{"formula": "monoclinic FePO4", "sg": "P21/c", "xc": "r2SCAN+U", "B0 [GPa]": 59, "experimental value": "FePO4 (P3121): bulk modulus 24.2 GPa (high-pressure neutron powder diffraction)"}
{"formula": "BaRh2Si", "sg": "R-3m", "xc": "MACE-MPA-0 (machine-learned potential)", "ΔHf [eV/atom]": -0.58}
{"formula": "Sr2Ca2Sb2O", "sg": "I4/mmm", "xc": "r2SCAN+rVV10", "B0 [GPa]": 51}
{"formula": "lithium metagermanate (Li2GeO3)", "sg": "Cmc21", "xc": "r2SCAN", "electron density-of-states effective mass [m₀]": 0.54, "effective conduction band density of states (300 K) [per cm³]": 9.9e+18, "energy separation to the next conduction band [eV]": 3.29, "effective mass (holes) [m₀]": 3.8, "mh* (DOS) [m₀]": 7.6, "effective density of states in the valence band at room temperature [per cm³]": 5.2e+20}
{"formula": "Y2MgZn2", "sg": "Cmmm", "xc": "r2SCAN", "mean Bader atomic volume of yttrium [Å3]": 19.4, "mean Bader atomic volume of magnesium [Å3]": 22.7, "mean Bader atomic volume of zinc [Å3]": 27.3}
{"formula": "Au4Al", "sg": "I4/m", "xc": "r2SCAN", "C16 [GPa]": 17.1}
{"formula": "V3C2P", "sg": "P63/mmc", "xc": "r2SCAN", "DOS at EF [per eV per atom]": 0.67}
{"formula": "amorphous InGaZnO4", "case": "interstitial Ru, mean over sites", "xc": "HSE06", "remark": "this method failed its lab check; a learned potential made the glass", "effective Hubbard U in charge state +2 [eV]": 1.01}
{"formula": "P6/mmm CoSn (0001) on P4/nmm SmSF (001)", "xc": "r2SCAN+rVV10 with HSE06 band edges", "remark": "this method failed a lab check: a barrier's change between two metals on one substrate; 4f levels left out", "n-SBH [eV]": -0.06, "p-SBH [eV]": 2.10}
{"formula": "Fe5Co", "sg": "Cmmm", "case": "same cell size and shape as Fe5Ir", "xc": "v2-sregTM", "density of electronic states g(E) within roughly 0.2 eV on either side of the Fermi level [states/eV per atom]": 0.563, "spin polarization near the Fermi level [%]": -38.92, "maximum atom-resolved spin moment [Bohr magnetons]": 2.670}
{"formula": "PrPt3P", "sg": "P4/nmm", "xc": "r2SCAN", "theoretical density [g/cm3]": 13.77, "signed distance to the hull of all other phases (positive above) [meV/atom]": -4, "density of states at the Fermi level [per eV per atom]": 0.41}
{"formula": "CeBr8", "sg": "C2/c", "xc": "r2SCAN+rVV10", "V/N [Å³/atom]": 35.5}
{"formula": "Na6TlSb4", "sg": "C2/c", "xc": "r2SCAN+rVV10", "opaque-surface solar absorptance α_sol [%]": 57, "T_lum (film thickness 10 nm) [%]": 35, "spectral width of the indefinite-permittivity range [eV]": 0.00, "average interband ε₂ between 800 and 2500 nm": 16}
{"formula": "Cu6TaNbSe8", "sg": "F-43m", "case": "Ta vacancy", "xc": "r2SCAN with HSE06 band edges", "double acceptor level (−/2−) above Ev [eV]": 1.84, "double acceptor level (−/2−) below Ec [eV]": 0.46}
{"formula": "Al4N2PAs", "sg": "P3m1", "case": "on the lattice of Ga4N2PAs", "xc": "PET-OMat-S (machine-learned potential)", "lowest zone-center optical phonon frequency (negative if imaginary) [1/cm]": 68.39}
{"formula": "Pd7Ga", "sg": "Fm-3m", "case": "same cell size and shape as Pd7Sn", "xc": "PBEsol", "lowest zone-center optical phonon frequency (negative if imaginary) [1/cm]": 52.49, "EPC constant λ": 0.327, "electronic mean free path ℓ at room temperature [nm]": 4.729}
{"formula": "lithium cuprate (Li2CuO2)", "sg": "C2/m", "case": "Ni incorporated on the Li sublattice, 1 out of 12", "xc": "PBE0", "computed HOMO-LUMO gap [eV]": 1.262, "total spin magnetic moment of the cell [Bohr magnetons]": 7, "maximum atom-resolved spin moment [Bohr magnetons]": 1.159}
{"formula": "ordered Ga0.75Al0.25As", "sg": "R3m", "case": "neutral Al vacancy (site 1 of 2), 48-atom supercell, elemental reference states", "xc": "r2SCAN", "remark": "doubtful", "formation energy [eV]": 4.33}
{"formula": "Pbcn Mo2C(111) on C2/m As2Te3(201)", "xc": "r2SCAN+rVV10", "d_min (film–substrate) [Å]": 2.47, "interface dipole (ID) [eV]": -0.73}
{"formula": "nickel germanide (NiGe)", "sg": "P4/nmm", "xc": "r2SCAN", "σ_abs/V for a small spherical nanoparticle in water at λ = 400–700 nm [μm²/μm³]": 12, "σ_abs/V for a small spherical nanoparticle in water at λ = 700–1350 nm [μm²/μm³]": 4.9}
{"formula": "A15 tungsten", "xc": "PET-OMat-S (machine-learned potential)", "lowest zone-center optical phonon frequency (negative if imaginary) [1/cm]": 98.76}
{"formula": "Cu2MnSbS4", "sg": "I-42m", "xc": "r2SCAN", "computed VBM–CBM gap [eV]": 0.00}
{"formula": "Tl6SeI4", "sg": "P4/mnc", "xc": "r2SCAN+rVV10", "B0 [GPa]": 16}
{"formula": "chalcomenite (CuSeO3·2H2O)", "xc": "r2SCAN and HSE06", "C44 [GPa]": 17.6, "C55 [GPa]": 22.6, "C66 [GPa]": 32.9}